DFT results

In experiments on Ba5Ta4O15 (P-3m1), the optical gap is 4.06 eV (undoped). evGW0 predicts that hexagonal perovskite Ba₅Ta₄O₁₅ (r²SCAN-relaxed geometry) has a calculated VBM–CBM gap of 5.33 eV.
HSE06 hybrid DFT gives trigonal LaMgIrO₆ in P312, No. 149 a calculated VBM–CBM gap of 0.00 eV.
r2SCAN meta-GGA predicts that monoclinic AgZrO(AsO₄) in C2/c, No. 15 has a calculated VBM–CBM gap of 2.61 eV.
an optimally tuned hybrid with spin-orbit coupling gives monoclinic KBiO₂ in C2/c, No. 15 a calculated VBM–CBM gap of 3.49 eV.
r2SCAN+U gives monoclinic VSb₂F₈ in C2/c, No. 15 a calculated VBM–CBM gap of 1.84 eV.
HSE06 hybrid DFT gives AsSe2 in C2/m a calculated VBM–CBM gap of 0.68 eV.
HSE06 hybrid DFT predicts that tetragonal Ca₁₆ScAl₂₃O₅₂ in I-4, No. 82 has a calculated VBM–CBM gap of 5.53 eV.
As measured, LaVO4 (P21/c) has a band gap of 3.5 eV (monoclinic monazite, powder). HSE06 hybrid DFT predicts that m-LaVO₄ has a calculated VBM–CBM gap of 5.15 eV.
r2SCAN meta-GGA predicts that rhombohedral Ca₃MgAl₈ in R3m, No. 160 has a calculated VBM–CBM gap of 0.00 eV.
HSE06 hybrid DFT gives galenobismutite (PbBi₂S₄) a calculated VBM–CBM gap of 1.53 eV.
HSE06 hybrid DFT gives gillespite-type BaCrSi₄O₁₀ a calculated VBM–CBM gap of 4.26 eV.
HSE06 hybrid DFT gives the (001) surface of CaLaSi2 in Cmcm (16.4 Å film) a calculated VBM–CBM gap of 0.00 eV.